Simulation summary

Crystal	Space group	Case	Theory	Result	experimental value
tetragonal BaCdPF	No. 129	-	self-consistent phonons (a learned potential corrected by r2SCAN, on DFT's structure as the potential relaxed it when warm)	dynamical stabilization temperature (SCPH, r2SCAN-corrected potential) 0.0 K; static ω of the softest cell-doubling phonon (T = 300 K, SCPH, r²SCAN-corrected ML potential) 36 cm-1; static SCPH frequency of the lowest zone-center optical mode at 300 K using an r2SCAN-corrected MLIP 55 cm-1; static frequency of the lowest zone-center optical phonon, if polar, at 300 K (SCPH, r2SCAN-corrected potential) 55 cm-1; lowest static phonon frequency in the supercell at 300 K (SCPH, r2SCAN-corrected potential) 36 cm-1; lattice vibrational entropy at T = 300 K (SCPH, ML force field corrected to r2SCAN) 144.0 J/(mol K)	-
hexagonal ThRu2	No. 194	-	PET-MAD, harmonic, on a structure that the potential relaxed and DFT didn't	edge ratio ν_high/ν_low of the lowest-lying vibrational band gap predicted by an ML potential (1 for a gapless spectrum) 1; vibrational zero-point energy calculated with a machine learning force field 21.9 meV/atom; vibrational entropy at 298 K from a machine-learning potential 127.2 J/(mol K)	-
cubic TaV3	No. 225	-	PBEsol	isotropically averaged linear thermal expansion coefficient (TEC) at 300 K 8.136 ppm/°C; thermodynamic Grüneisen parameter γ_th at 300 K 1.667; isobaric heat capacity at 300 K 99.48 J/(mol K); standard entropy at 298.15 K 132.00 J/(mol K)	-
hexagonal Li2Ti3CuBi3	No. 193	-	a learned potential, quasi-harmonic to first order, at constant pressure, on a structure that the potential relaxed and DFT didn't	constant-pressure heat capacity at 300 K from a machine-learning potential 215.1 J/(mol K)	-
tetragonal Y2PdAg2	No. 139	-	PBEsol, quasi-harmonic to first order, at constant pressure, with the electrons' part, if any	C_p at 300 K (PBEsol) 126.5 J/(mol K)	-
trigonal BaCd2Sb2	No. 164	element: Ba	PBEsol, harmonic, at constant volume	harmonic C_v(298 K) from PBEsol 122.5 J/(mol K)	-
α-MgH2	P42/mnm	-	PET-OMAD-S (machine-learned potential)	minimum optical phonon frequency ω_min at the Γ point (imaginary modes negative) 177.3 cm-1; isotropically averaged linear thermal expansion coefficient (TEC) at 300 K 6.846 ppm/°C; CTE perpendicular to c at 300 K 4.652 ppm/°C; c-axis coefficient of thermal expansion (CTE) at 300 K 11.23 ppm/°C; thermodynamic Grüneisen parameter γ_th at 300 K 0.541; isobaric heat capacity at 300 K 36.00 J/(mol K)	heat capacity 35.4 J/(mol K) (298.15 K, evaluated compilation)
tetragonal Hf2MoB2	No. 127	-	PBEsol, quasi-harmonic to first order, at constant pressure	C_p at 300 K (PBEsol) 104.5 J/(mol K)	-
Pd3Ge	I4/mcm	-	r2SCAN, harmonic, at constant volume	lattice specific heat at 298 K in the harmonic approximation (r2SCAN) 95.6 J/(mol K)	-
rhombohedral Na2MnTeO6	No. 146	-	harmonic phonons (r2SCAN+U, with PBE+U's Born charges)	r2SCAN+U vibrational entropy S_vib at 298 K 175 J/(mol K); r2SCAN+U frequency of the lowest cell-doubling zone-boundary phonon (imaginary modes listed as negative) 56 cm-1; ω_upper/ω_lower of the lowest-lying phonon gap (r2SCAN+U, 1 if none) 1.02; ω_max(Γ) (r2SCAN+U, no LO-TO splitting) 689 cm-1; imaginary soft-mode frequency from r2SCAN with a Hubbard U correction (most negative value, 0 if none) 0 cm-1; lowest optical phonon frequency at Γ from r2SCAN+U (negative if imaginary) 191 cm-1	-
trigonal Rb2PdC2	No. 164	-	PET-OMAD-S (machine-learned potential)	isotropically averaged linear thermal expansion coefficient (TEC) at 300 K 21.19 ppm/°C; thermodynamic Grüneisen parameter γ_th at 300 K 1.180; isobaric heat capacity at 300 K 108.30 J/(mol K); standard entropy at 298.15 K 182.95 J/(mol K)	-
ScIr2P2	P-3m1	-	PBEsol, quasi-harmonic to first order, at constant pressure, with the electrons' part, if any	C_p at 300 K (PBEsol) 114.0 J/(mol K)	-